Crystal; Symmetry; Case; Theory; Calculated bandgap [eV]; observed
LiBiS2; R-3m; under biaxial strain of +1.5% in the (0001) plane; GGA-PBEsol; 1.21; -
K2Ga2Se3; C2/m; -; HSE; 2.12; -
K2AgIn3Se6; C2/c; -; GGA-PBE; 1.06; -
Zr4Ta2SiC4; C2/m; under 8 GPa; HSE03+SOC; 0.00; -
Cu2In4SbPS4; C222; -; revTPSS; 0.00; -
FePdSe4; P-1; -; r²SCAN; 0.00; -
Cs3RbNa2Bi2; P3m1; -; HSE; 0.54; -
CuGa2Te4; P-42m; -; r²SCAN; 0.00; -
Mg2ZrO4; C2/m; -; SCAN+rVV10; 4.37; -
NbPt(100) surface; Pmma; thickness t = 6.9 Å; GGA-PBEsol; 0.00; bulk NbPt (phase not stated): band gap 0 eV (a metal, no gap)
Li3Ce2C4O12F; P63/mmc; -; GGA-PBEsol; 0.00; -
Nb2Mo5; C2/m; ε_biax = +3% in the (001) plane, all other strains zero; HISS; 0.00; -
ScNiCu2; I-4m2; -; r²SCAN; 0.00; -
NaAl2O2(PO4); C2/c; -; HSE; 6.43; -
half-Heusler TaIrGe; -; -; DD-RSH-CAM; 1.43; band gap 1.64 eV (cubic half-Heusler (LiAlSi-type), ceramic, 300 K, UV-vis diffuse reflectance)
Mg2As2O7; C2/c; -; r²SCAN; 4.19; -
BaMg2MnH8; P-3m1; -; HSE; 2.84; -
TaNiSi3; Cmmm; -; HSE; 0.00; -
Ni3Sn4; C2/m; -; HSE; 0.00; band gap 0 eV (metallic, no gap)
In7GeIrO8; F-43m; -; GW (G₀W₀@r²SCAN); 1.57; -
C4H16As2N2O8; P2_1/c; -; HSE; 6.43; -
Ta2MoGa; P4/mmm; -; r²SCAN; 0.00; -
Li2ThI6; P321; -; HSE; 3.84; -
Sc3VCo4; P4/mmm; -; GGA-PBEsol; 0.00; -